First-principles data

Task: estimate the PET-MAD-S 1.6 (machine-learned potential) result for Ta4IrZn3 (space group Pmmm).
Answer: K0 179 GPa

Task: estimate the MACE-MPA-0 (machine-learned potential) result for TiW2NbCo8 (space group P3m1).
Answer: K0 211 GPa

Q: What does PET-OMat-S+D3(BJ) (machine-learned potential) give for HgZn4S3Te2 (space group Imm2)?
A: The K0 is 59 GPa.

When AlF3 (R-3c) is measured, the bulk modulus is 53.06 GPa (powder, 295 K, diamond-anvil X-ray diffraction).
Q: What does r2SCAN give for AlF3 (space group Cmcm)?
A: The K0 is 50 GPa.

Task: estimate the vdW-DF3-opt1 result for CoAl2 (space group Fm-3m).
Answer: K0 124 GPa

Experimentally, Mn2In2O7 (Fd-3m) has a bulk modulus of 240 GPa (powder, high-pressure X-ray diffraction).
Task: estimate the r2SCAN+U result for pyrochlore Mn2In2O7.
Answer: K0 219 GPa

Q: What does r2SCAN give for Ti2NbRh2Al5 (space group P4/mbm)?
A: The K0 is 157 GPa.

Q: What does r2SCAN give for Sc4AuGa12 (space group Im-3m)?
A: The K0 is 90 GPa.

Task: estimate the PET-OMat-S (machine-learned potential) result for LaYNi4Sn2 (space group P-6m2).
Answer: K0 89 GPa

Task: estimate the r2SCAN result for Ta4Mo3 (space group R-3m).
Answer: K0 233 GPa

Task: estimate the r2SCAN result for V2B (space group I4/mcm).
Answer: K0 255 GPa

Q: What does PET-MAD-S 1.6 (machine-learned potential) give for Ga2AlSb2P (space group Imm2)?
A: The K0 is 59 GPa.

Q: What does r2SCAN+rVV10 give for Zr2TiO6 (space group Pbcn)?
A: The K0 is 195 GPa.

Q: What does PET-OMat-S (machine-learned potential) give for Cd3HgZn2TeSe5 (space group Cm)?
A: The K0 is 45 GPa.

Task: estimate the PBEsol result for Ag2In2Se3S (space group C2).
Answer: K0 53 GPa

Task: estimate the r2SCAN result for SrYZn2Ga2 (space group P-3m1).
Answer: K0 57 GPa

Task: estimate the SevenNet-0 (machine-learned potential) result for Ca5Au4Pb (space group P4/mmm).
Answer: K0 42 GPa

Q: What does r2SCAN give for Ti4CoNi (space group F-43m)?
A: The K0 is 154 GPa.

Q: What does r2SCAN give for Sc2SnSb (space group Cmcm)?
A: The K0 is 71 GPa.

Task: estimate the MEAM (force field) result for FeMn4 (space group I4/m) (remark: not the ground state).
Answer: K0 140 GPa

Task: estimate the HSE06 result for Cs2Ag2TiS4 (space group C222).
Answer: K0 22 GPa

Task: estimate the r2SCAN+U result for MnAlSiO5 (space group Pnnm).
Answer: K0 135 GPa

Q: What does r2SCAN give for Rh2Ge3 (space group C2/m)?
A: The K0 is 140 GPa.

Q: What does r2SCAN+rVV10 give for CrGeV2O6 (space group R3)?
A: The K0 is 228 GPa.